DFT results

InAl2P2As (I-4m2, no. 119) by GGA-PBEsol (remark: doubtful) → electron effective mass m* 0.33 m_0
Ag2AuSbTe3 (Cc, no. 9) by r²SCAN+rVV10 → magnetic moment 0.00 μ_B/atom
NaCl-type magnesium selenide, under +1.8% shear between [110] and [001] by PBE0@PBE → calculated minimum direct band gap 4.152 eV [observed: unstrained MgSe (zincblende, F-43m): band gap = 4.0 eV]
β-Sn (I41/amd), at 1 GPa by GGA-PBEsol (remark: without LO-TO splitting) → highest-frequency Γ mode without LO–TO splitting 138 cm-1 [observed: Sn (β-Sn, I41/amd) at ambient pressure: highest zone-centre phonon = 132.5 cm⁻¹ (Γ5 mode, neutron scattering)]
LiSbO2 (P4mm, no. 99), freestanding sheet, 2-layer by LDA → energy of cleavage 0.39 J m-2
Ca6Tl5F2 (I4/mmm), wavelength: 633, thickness: 10 by r²SCAN+rVV10 → C*_ab 26, solar absorptance of a flat surface 28 %, T_vis (daylight, 10 nm thick film) 55 %, width of the hyperbolic energy window 0.53 eV, polarization-dependent reflectance difference (633 nm) 0 points
Rb4ICl3 (Pm-3m, no. 221) by PBE+D3 → formation energy from the elements -2.04 eV atom⁻¹
hexagonal-diamond Ge (P63/mmc) by PET-OMAD-S (machine-learned potential) → C44 37.03 GPa, ν_H 0.218, empirically estimated Vickers hardness 6.323 GPa, longitudinal sound speed in the polycrystalline material 4.684 km/s, polycrystalline transverse sound velocity 2.812 km/s, θ_D from elastic constants 326.7 K [observed: Ge (Fd-3m): Poisson's ratio = 0.278 (close to -s12/s11, cube-axis value), Knoop hardness = 7.65 GPa, longitudinal speed of sound = 5.5 km/s (single crystal); Ge (cubic, Fd-3m): transverse speed of sound = 3.207 km/s (0 K); Ge (phase not stated): Debye temperature = 373 K (from elastic constants, T to 0 K)]
Mg2VB6 (P6/mmm, no. 191) by r²SCAN → volume per atom 8.8 A^3/atom
Sc2ZnIn (Fm-3m, no. 225) by r²SCAN → largest atomic magnetic moment 0.05 μB, J_s 0.02 T, absolute value of the spin polarization at E_F 1 %, energy advantage of parallel spin alignment over the best alternative arrangement 0.2 meV per magnetic atom
calcium hydride iodide (P4/nmm, no. 129) by derived from a calculation of effective masses (r²SCAN on HSE06+D3's structure, without spin-orbit coupling) → average in-plane hole effective mass (r2SCAN) 1.80 m_0
Zr2S3Te (Pmn21, no. 31), -2% biaxial strain parallel to (010) by LDA → calculated energy gap 0.00 eV
ScZnSn (P63/mmc, no. 194) by r²SCAN → ρ_ph(300 K) along the best-conducting direction (r2SCAN) 22.26 uOhm cm, r2SCAN electrical resistivity anisotropy ratio (max/min) 1.64, Ziman resistivity ρ_e-ph at T = 77 K (r²SCAN) 3.96 uOhm cm, temperature coefficient of resistivity (TCR) due to electron-phonon scattering at 300 K, calculated with r2SCAN 0.363 % per K, Drude mean free time of electrons at 300 K from the r2SCAN functional 35.3 fs, ħω_p (r²SCAN) 2.33 eV
Th2Si(P2O7)3 (P21/m, no. 11) by r²SCAN, of the electrons alone, at long wavelengths → refractive index (RI) 1.616, Δn 0.046
CdMgS2 (P3m1) by GGA-PBE → ε_s 8.1
C54 TiSi2 (Fddd), at 12 GPa by PET-OMAD-S (machine-learned potential) → B_0 192 GPa [observed: TiSi2 (Fddd) at ambient pressure: bulk modulus = 148.9 GPa (single crystal, Hill average of Nakamura's measured elastic constants)]